{"compound": "RbAgSe", "space_group": "P63/mmc", "method": "HSE06", "calculated band gap [eV]": 1.1}
{"compound": "Ir2 Lu5", "space_group": "C2/c, no. 15", "method": "r2SCAN+rVV10", "highest plasma frequency of any direction [eV]": 2.02, "difference between the highest and the lowest plasma frequency [eV]": 0.57}
{"compound": "Mg1 Se4 Si1 Tl2", "space_group": "I4̄2m, no. 121", "method": "r2SCAN+rVV10", "net moment [μB/atom]": 0.0}
{"compound": "Ca2 Mo1 O6 Ta1", "space_group": "P2₁/c, no. 14", "method": "r2SCAN", "net moment [μB/atom]": 0.0}
{"compound": "Bi1 Sb1 Sn1 Te4", "space_group": "R3m, no. 160", "system": "nanosheet, 1L", "method": "LDA", "cleavage energy [J/m2]": 0.3}
{"compound": "Al3 Ni1 O6", "space_group": "P1, no. 1", "method": "r2SCAN+U", "density [g/cm³]": 4.51, "energy above competing phases [meV/atom]": 55}
{"compound": "Cl2 Hg3 O2", "space_group": "P2₁/c, no. 14", "method": "r2SCAN+rVV10", "density [g/cm³]": 8.61, "energy above competing phases [meV/atom]": -2, "cohesive energy [eV/atom]": 2.14, "experiment": "density 8.53 g/cm³ (black monoclinic)"}
{"compound": "As1 Pd1 U1", "space_group": "P6₃/mmc, no. 194", "method": "r2SCAN", "remark": "the magnetic order is undecided", "magnetisation [T]": 0.55, "size of the spin polarisation at Fermi level [%]": 95, "lead of parallel spins over the best other order [meV per magnetic atom]": 0.1}
{"compound": "YScN2", "space_group": "P3m1", "method": "PBEsol", "lowest optical phonon at the zone centre (negative if imaginary) [cm⁻¹]": 225.4, "mean electronic relative permittivity": 7.234, "mean linear thermal expansion coefficient at 300 K [10⁻⁶/K]": 5.626, "thermal expansion coefficient across the c axis at 300 K [10⁻⁶/K]": 7.575, "thermal expansion coefficient along the c axis at 300 K [10⁻⁶/K]": 1.728, "mean Grüneisen parameter at 300 K": 1.106}
{"compound": "antifluorite K₂PdCl₆", "method": "r2SCAN", "volume [Å³/atom]": 26, "experiment": "volume 24.86 Å³/atom (diffraction)"}
{"compound": "cubic perovskite KOsO₃", "method": "r2SCAN", "net moment [μB/atom]": 0.0}
{"compound": "H1 I2 La1", "space_group": "R3m, no. 160", "method": "r2SCAN+rVV10", "energy of formation [eV/atom]": -1.5}
{"compound": "Bi2 Co1 O6 Rh1", "space_group": "C2/m, no. 12", "method": "r2SCAN", "volume [Å³/atom]": 13}
{"compound": "ordered LaTe₀.₅S₁.₅", "space_group": "Pma2, no. 28", "method": "r2SCAN+rVV10", "energy of formation [eV/atom]": -2.0}
{"compound": "Ge2 Pt1 Y1", "space_group": "Immm, no. 71", "method": "r2SCAN", "density [g/cm³]": 9.23, "energy above competing phases [meV/atom]": -9, "cohesive energy [eV/atom]": 5.33, "states at Fermi level [per eV per atom]": 0.27}
{"compound": "Cs2 F6 Ge1", "space_group": "P3̄m1, no. 164", "method": "r2SCAN", "remark": "without LO-TO splitting", "top optical phonon [cm-1]": 597, "experiment": "Cs2 F6 Ge1 (Fm-3m): highest zone-centre phonon 614 cm⁻¹ (powder, Raman)"}